Table 3. Electron affinity of some elements
Element	EA (kJ/mol)
chlorine	349
argon	unbound
potassium	48
calcium	2.4
scandium	17
titanium	7.3
vanadium	51
chromium	65
manganese	unbound
iron	15